HSE06@PBE gives monoclinic Rb$_6$ClBr$_5$ (C2/m) (ε$_{biax}$ = +1% in the (100) plane) a theoretical minimum direct band gap of 5.223 eV.
GW (G0W0@PBE) predicts that tetragonal GaAlAs$_2$ (P-4m2) (cell parameters taken from GaAlP$_2$) has a theoretical minimum direct band gap of 1.817 eV.
GGA-PBEsol predicts that gallium phosphide ((001) biaxial strain, ε$_∥$ = +1.6%, ε$_⊥$ = 0) has a theoretical minimum direct band gap of 1.486 eV. Experimentally, unstrained GaP (F-43m) has a smallest direct gap of 2.77 eV (E0 transition).
GW (G0W0@PBE) gives layered LiRhO$_2$ a theoretical minimum direct band gap of 2.663 eV.
HSE06@PBE predicts that KF (Fm-3m) has a theoretical minimum direct band gap of 8.412 eV. In experiments on it, the band gap is 10.7 eV (rocksalt).
SCAN predicts that a sheet of Cd2SSe has a theoretical minimum direct band gap of 2.223 eV.
GGA-PBE predicts that SrHgO2 (R-3m) (+1.5% biaxial strain in the (0001) plane, other dimensions held) has a theoretical minimum direct band gap of 2.972 eV.
GGA-PBE predicts that 3C-silicon carbide (F-43m) (under 10 GPa pressure) has a theoretical minimum direct band gap of 4.606 eV. Experiment gives SiC (cubic, F-43m) at ambient pressure a smallest direct gap of 6.0 eV (300 K).
revPBE+D3(BJ) gives wurtzite boron nitride a theoretical minimum direct band gap of 8.363 eV. Experiment gives BN (hexagonal (layered), P63/mmc) a smallest direct gap of 6.42 eV (film, 300 K, photocurrent excitation spectroscopy).
GGA-PBE gives tetragonal lithium metaborate (-0.5% uniaxial strain parallel to [001]) a theoretical minimum direct band gap of 7.502 eV. When unstrained LiBO2 (P21/c) is measured, the optical gap is 7.56 eV (vacuum-UV transmission cutoff).
PW91 gives rock-salt strontium sulfide (Fm-3m) a theoretical minimum direct band gap of 2.892 eV. Experimentally, SrS (Fm-3m) has a smallest direct gap of 4.83 eV (NaCl type, single crystal, 2 K, direct gap at X point).
GW (G0W0@PBE) predicts that monoclinic WMoS$_2$Se$_2$ (Pm) (+4.5% uniaxial strain parallel to [100]) has a theoretical minimum direct band gap of 1.957 eV. Experimentally, WMoS2Se2 (alloy, P63/mmc) has an optical gap of 1.74 eV (nanostructure, UV-Vis absorbance).
GGA-PBE predicts that the (100) face of tetragonal LiBeAs (P4/nmm) (d$_{slab}$ = 7.5 Å) has a theoretical minimum direct band gap of 1.509 eV.
GW (G0W0@PBE) predicts that rhombohedral KNbSe$_3$ (R3m) has a theoretical minimum direct band gap of 1.568 eV.
HSE predicts that rhombohedral Sc$_2$Se$_2$Te (R3m) has a theoretical minimum direct band gap of 1.799 eV.
GW (G0W0@PBE) gives cubic Sr2Si (Fm-3m) (remark: doubtful: the step to a band edge, which was taken from another method's bands, may not hold here) a theoretical minimum direct band gap of 0.789 eV.
PBE0@PBE predicts that tetragonal SrCaF$_4$ (P4/mmm) has a theoretical minimum direct band gap of 9.984 eV.
GW (G0W0@PBEsol) gives hexagonal Sr$_2$TlAsI$_2$ (P-6m2) a theoretical minimum direct band gap of 1.231 eV.
GW (G0W0@PBE) gives KI (Fm-3m) (on the lattice of RbI) a theoretical minimum direct band gap of 5.847 eV. In the lab, unstrained KI (rocksalt, Fm-3m) shows a band gap of 6.0 eV.
HSE06@PBE predicts that the (0001) surface of K3P (P63/mmc) (15.2 Å film) has a theoretical minimum direct band gap of 0.887 eV.
r²SCAN predicts that Sn2Ge2SSe3 (Pm) has a theoretical minimum direct band gap of 1.197 eV.
GLLB-SC predicts that antiperovskite potassium auride oxide has a theoretical minimum direct band gap of 3.007 eV.
HSE06@PBE predicts that cristobalite-type boron phosphate (I-4) ((001) biaxial strain, ε$_∥$ = +1.5%, ε$_⊥$ = 0) has a theoretical minimum direct band gap of 9.576 eV.
GW (G0W0@PBE) predicts that antifluorite lithium selenide (Fm-3m) (+1% uniaxial strain parallel to [111]) has a theoretical minimum direct band gap of 5.040 eV.